First-principles data

CaCuSF [P4/nmm] was studied in HSE, where its theoretical E_gap equals 2.81 eV. Within r2SCAN+rVV10, a neutral V_Te center in Sr7KAs3Te3 [R3, no. 146] (Te-rich regime) is found to have an E_f of 4.53 eV. the Al2MoHf3 (12-32) surface [P-3m1, no. 164] was studied in r²SCAN, where its specific surface energy equals 2.33 J/m^2. Within r²SCAN, Pt3RuSr2Ge4 [P-4m2, no. 115] is found to have an elastic modulus c11 of 182 GPa, an elastic modulus c12 of 84.1 GPa, an elastic modulus c13 of 89.3 GPa, an elastic modulus c33 of 158 GPa, an elastic modulus c44 of 56.9 GPa and an elastic modulus c66 of 54.9 GPa. Within PBEsol ΔSCF, scaled to measurement, Lu3Ba4HO7I2 [I4mm, no. 107] is found to have a predicted lowest Ce³⁺ 4f → 5d excitation energy of 2.43 eV. Within HSE, a Sn_Ta center in amorphous Ta28.57O71.43 (average over sites) (remark: this method missed its lab check; a learned potential made the glass; only 3 of 6 sites gave a value) is found to have a -2 → -3 charge transition level above the valence band top, atoms fixed in the relaxed structure of charge state -2 of 4.83 eV and a vertical transition level (-2 → -3), depth below the conduction band minimum of 0.10 eV. Within HSE, LaPt4Zn [Cmmm] is found to have a lowest optical phonon frequency at Γ (imaginary shown as negative) of 59.61 cm^-1. In6NiBa [P4/mmm, no. 123] was studied in r²SCAN, where its CIE 1976 lightness equals 83, its color coordinate a* equals -3, its CIELAB b* equals -1 and its colour coordinate C* (CIELAB) equals 3. the ZnSc3O (111) surface [Pm-3m, no. 221] was studied in GGA-PBEsol, where its specific surface energy equals 1.63 J/m^2. Within r2SCAN+rVV10, In3CuP2Te2 [P-4m2, no. 115] is found to have a centroid of the occupied P 3p PDOS (E_VBM = 0) of -3.44 eV, a Te 5s orbital occupancy per atom of 1.7, a centroid of the occupied Te 5s PDOS (E_VBM = 0) of -11.62 eV, a Te 5p orbital occupancy per atom of 4.5 and a centroid of the occupied Te 5p PDOS (E_VBM = 0) of -3.15 eV. F on Se's site in Sr2GeSe4 [Ama2] (site 4b at 0.25 0.08 0.81) was studied in HSE, where its (+/-) charge transition level above the VBM equals 1.79 eV and its (+/-) charge transition level below the CBM equals 0.91 eV. Within r2SCAN+rVV10 with HSE06 band edges, a BaAgP(10-12)/ScNiSb(110) heterostructure is found to have a barrier height for holes going from the film to the substrate of -0.41 eV and a barrier height for electrons going from the substrate to the film of -0.04 eV. PdCs3Cl7 [P4/mbm, no. 127] was studied in r2SCAN+rVV10, where its electron effective mass along c equals 2.0 m0. Within r²SCAN, La3InGa2 [P4/mmm] is found to have an electron-phonon coupling strength of 0.36, a proportion of the total e-ph coupling strength λ carried by the three lowest-lying branches of 40 %, a superconducting T_c of 0.00 K, an anisotropic superconducting transition temperature of 0.00 K, a γ (with electron-phonon mass enhancement) of 8.0 mJ/(K² mol of formula units) and a total DOS at the Fermi level (both spins) of 0.42 per eV per atom. Within r2SCAN+U, perovskite VMnO3 [Pnma, no. 62] is found to have an electron effective mass of 1.40 m0. CdSrP4O12 [P21/c, no. 14] was studied in r²SCAN, where its elastic modulus c46 equals 6.7 GPa.